Simulation summary

CuPtSr$_{2}$ (R3m, rhombohedral) | Ziman's formula (on r2SCAN's electron-phonon coupling, with PBEsol's spin-orbit correction) | temperature coefficient of the phonon-limited resistivity at 300 K (r2SCAN, with any spin-orbit correction) 0.346 % per K
Cd$_{3}$Mg$_{2}$Se$_{5}$ (I$\bar{4}$m2, tetragonal), interstitial H atom, in the growth that favours it most | r2SCAN+rVV10 with HSE06 band edges | E$_{form}$ (E$_{F}$ at midgap) 1.60 eV
Cd5SeS4 (R3m), N on S's site, site 3a at 0 0 0.25 | r2SCAN+rVV10 with HSE06 band edges (remark: further charges may be stable) | number of unpaired spins in charge state 0 1 | number of unpaired spins in charge state -1 0.00
Au$_{2}$Mg$_{3}$Zr (Pmc2$_{1}$, orthorhombic) | r2SCAN | average Bader volume per Mg atom 6.6 Å3 | average Bader volume per Zr atom 17.6 Å3 | average Bader volume per Au atom 39.0 Å3
InP/In$_{0.625}$Ga$_{0.375}$As$_{0.9375}$P$_{0.0625}$ heterojunction, strained to InP (001) | HSE06 with spin–orbit coupling | conduction band discontinuity ΔE$_{c}$ (positive if higher in In$_{0.625}$Ga$_{0.375}$As$_{0.9375}$P$_{0.0625}$) -0.354 eV | valence band discontinuity ΔE$_{v}$ (positive if higher in InP) -0.434 eV | theoretical band gap of InP 1.384 eV | theoretical band gap of In$_{0.625}$Ga$_{0.375}$As$_{0.9375}$P$_{0.0625}$ 0.595 eV
NiSSn (Pca2$_{1}$, orthorhombic) | r2SCAN | minimum nickel–sulfur bond distance d$_{min}$ 2.31 angstrom | minimum tin–sulfur bond distance d$_{min}$ 2.53 angstrom
Ba2BiTaO6 (C2/m), +3% biaxial strain in the (100) plane, other dimensions held | DD-RSH-CAM | theoretical smallest valence-to-conduction band gap at the same k-point 4.290 eV [experimental value: Ba2BiTaO6 (R-3): band gap 3.2 eV (film, 40 nm, optical absorption)]
C$_{16}$H$_{11}$BrO (P2$_{1}$/c, monoclinic), at 1.5 GPa | r2SCAN+D3(BJ) | theoretical band-gap energy 1.90 eV
InGaSiF6 (P3m1) | r2SCAN | bulk modulus B$_{0}$ 18 GPa
film of Pt on a-SiO$_{2}$ | r2SCAN with HSE06 band edges (remark: a learned potential made the glass; doubtful) | E$_{F}$ − E$_{v}$ at the interface 4.119 eV
orthorhombic beryllium silicon nitride | AM05 | effective isotropic shear modulus μ 173 GPa | Young's modulus (isotropic average) 414 GPa | ν (polycrystalline) 0.195 | elastic constant C$_{11}$ 496 GPa | elastic constant C$_{12}$ 124 GPa | elastic constant C$_{13}$ 82.1 GPa
TlScVCl6 (P-31c) | r2SCAN+U+rVV10 | enthalpy of formation -1.87 eV/atom
Al$_{10}$O$_{19}$Si$_{2}$ (Pm, monoclinic) | r2SCAN | second-order elastic constant C$_{44}$ 87.3 GPa | second-order elastic constant C$_{55}$ 70.1 GPa | second-order elastic constant C$_{66}$ 69.5 GPa | second-order elastic constant C$_{15}$ 6.4 GPa | second-order elastic constant C$_{25}$ -3.6 GPa | second-order elastic constant C$_{35}$ 9.0 GPa
MgSc$_{2}$ (C2/m, monoclinic) | r2SCAN | average Bader volume per Sc atom 20.3 Å3 | average Bader volume per Mg atom 23.7 Å3
CaMg$_{2}$Sb$_{2}$ (P$\bar{3}$m1, trigonal), at 4 GPa | PET-OMAD-S (machine-learned potential) | Voigt–Reuss–Hill shear modulus 30.98 GPa | E$_{VRH}$ 78.78 GPa | elastic constant C$_{11}$ 101.2 GPa | elastic constant C$_{12}$ 42.18 GPa | elastic constant C$_{13}$ 37.60 GPa | elastic constant C$_{33}$ 83.09 GPa
SmTe$_{2}$Tl (R$\bar{3}$m, rhombohedral) | r2SCAN+rVV10 | second-order elastic constant C$_{11}$ 62.8 GPa | second-order elastic constant C$_{12}$ 16.8 GPa | second-order elastic constant C$_{13}$ 25.1 GPa | second-order elastic constant C$_{33}$ 55.8 GPa | second-order elastic constant C$_{44}$ 29.7 GPa | second-order elastic constant C$_{14}$ 13.0 GPa
AgGa$_{2}$O$_{6}$P (C2/c, monoclinic) | r2SCAN | enthalpy of formation -1.88 eV/atom
HgHo$_{4}$S$_{2}$ (Cmcm, orthorhombic) | r2SCAN | minimum swap energy ΔE$_{swap}$ over pairs of unlike atoms 3.46 eV
phi-AgIn$_{2}$ (I4/mcm, tetragonal), -4.5% biaxial strain in the (110) plane, other dimensions held | PET-OMAD-S (machine-learned potential) | lowest optical phonon frequency at Γ (imaginary shown as negative) 46.76 cm^-1
AlN$_{3}$Y$_{4}$ (P6$_{3}$/mmc, hexagonal) | r2SCAN | average volume per atom 17.5 Å^3/atom
Br$_{8}$N$_{4}$P$_{4}$ (P4$_{2}$/n, tetragonal) | r2SCAN+rVV10 | enthalpy of formation -0.41 eV/atom
NbO$_{4}$Tl$_{3}$ (Imm2, orthorhombic) | r2SCAN | enthalpy of formation -1.72 eV/atom
Au$_{2}$ClCs$_{4}$ (Fdd2, orthorhombic) | r2SCAN | electric field gradient (EFG) V$_{zz}$ at chlorine nuclei -0.27 ×10²¹ V/m² | quadrupole asymmetry parameter for chlorine 0.15 | magnitude of C$_{Q}$(Cl) 0.530 MHz | highest nuclear quadrupole resonance frequency of chlorine 0.266 MHz
BaTl3 (Cmcm) | r2SCAN | second-order elastic constant C$_{11}$ 41.5 GPa | second-order elastic constant C$_{12}$ 20.8 GPa | second-order elastic constant C$_{13}$ 24.7 GPa | second-order elastic constant C$_{22}$ 43.2 GPa | second-order elastic constant C$_{23}$ 23.2 GPa | second-order elastic constant C$_{33}$ 53.9 GPa